Crystal  Space group  System  Theory  Remark  Result  observed
Cd1 Pb1 Se3 Sn1  P3m1  -  PET-OMAD-S (machine-learned potential)  -  VRH shear modulus G 23.02 GPa; E_VRH 60.61 GPa; elastic tensor component C11 81.95 GPa; elastic tensor component C12 39.37 GPa; elastic tensor component C13 43.15 GPa; elastic tensor component C33 79.97 GPa  -
diamond cubic tin  -  -1% uniaxial strain along [111]  PET-OMat-S (machine-learned potential)  without LO-TO splitting  highest-frequency Γ mode without LO–TO splitting 180 cm^-1  Sn (alpha (diamond cubic), Fd-3m): highest zone-centre phonon 196.7 cm⁻¹ (film, 300 K, Raman mapping)
NaLiTeO4  P2/m  -  r2SCAN  -  average volume per atom 12.6 Å³/atom  -
K3 O12 U4  P4mm  -  PET-OMat, harmonic, on a structure that the potential relaxed and DFT didn't  -  wavenumber of the lowest-lying q = 0 optical phonon computed with an ML potential (negative for an unstable mode) 39 cm^-1; ML-potential frequency of the top Gamma-point phonon excluding the LO shift 582 cm^-1; lowest phonon frequency at cell-doubling wavevectors from a machine-learning potential (negative if imaginary) -28 cm^-1; largest imaginary phonon frequency from a machine-learning potential (given as negative, 0 if none) -28 cm^-1; highest phonon frequency from a machine-learned interatomic potential 785 cm^-1  -